trigonal GaAl3P3Sb in P3m1 by hybrid DFT (HSE06) -> cell volume per atom 22 Å3/atom
rhombohedral TaSeS in R-3m, (4+4) SL by r2SCAN+D3(BJ) -> cell volume per atom 21 Å3/atom
monoclinic C6H18Cl4MnN2 in P2_1/c by r2SCAN+rVV10 -> cell volume per atom 11 Å3/atom [observed: volume = 11.18 Å³/atom (295 K, diffraction)]
triclinic MoC4O4F6 in P-1 by r2SCAN+U+rVV10 -> cell volume per atom 13 Å3/atom [observed: volume = 13.44 Å³/atom (173 K, diffraction)]
orthorhombic CaFeRuO4 in Pnma by r2SCAN+U -> cell volume per atom 13 Å3/atom
rhombohedral Sb4Al3PAs6 in R3m by TM -> cell volume per atom 29 Å3/atom
tetragonal AgMgInF6 in P4_2nm by DFT (r2SCAN) -> cell volume per atom 14 Å3/atom
tetragonal Pb4CdTeSe4 in I4/m by PET-MAD-S 1.6 (machine-learned potential) -> cell volume per atom 29 Å3/atom
triclinic CuAg3Si2Se6 in P1, at 6 GPa by DFT-PBEsol -> cell volume per atom 20 Å3/atom
cubic Pb2FeNbO6 in Fm-3m, [110] axis strained uniaxially by +1.6% by hybrid DFT (HSE06) (remark: not the ground state) -> cell volume per atom 13 Å3/atom
La3PdAl3Ge2 in P-62m by DFT (r2SCAN) -> cell volume per atom 23 Å3/atom
YbPt2Si2 in I4/mmm by DFT-PBEsol -> cell volume per atom 17 Å3/atom
tetragonal Zr2Si in I4/mcm by DFT (r2SCAN) -> cell volume per atom 19 Å3/atom [observed: volume = 19.29 Å³/atom (diffraction)]
VCrB in Pnma by DFT (r2SCAN) -> cell volume per atom 10 Å3/atom
orthorhombic NOBr in Pnma by optB86b-vdW -> cell volume per atom 21 Å3/atom
WVSe2Te2 in P3m1 by r2SCAN+rVV10 -> cell volume per atom 23 Å3/atom
trigonal BaZn2SnCl8 in P-3 by r2SCAN+rVV10 -> cell volume per atom 27 Å3/atom
C20H34N4O4S2 in P-1 by r2SCAN+rVV10 -> cell volume per atom 9 Å3/atom
hexagonal CoCN2 in P6_3/mmc by DFT (r2SCAN) -> cell volume per atom 10 Å3/atom [observed: volume = 10.49 Å³/atom (293 K, diffraction)]
monoclinic Pt3CTe in Pm by r2SCAN+rVV10 -> cell volume per atom 18 Å3/atom
orthorhombic RhCu2Al4 in Cmmm by PET-OMat-S (machine-learned potential) -> cell volume per atom 15 Å3/atom
monoclinic Y3U2Ru4 in C2/m by DFT (r2SCAN) -> cell volume per atom 22 Å3/atom
tetragonal Nb5Zn in P4/mmm by MACE-MPA-0 (machine-learned potential) -> cell volume per atom 18 Å3/atom
cubic ZrIrAgAl in F-43m by DFT (r2SCAN) -> cell volume per atom 17 Å3/atom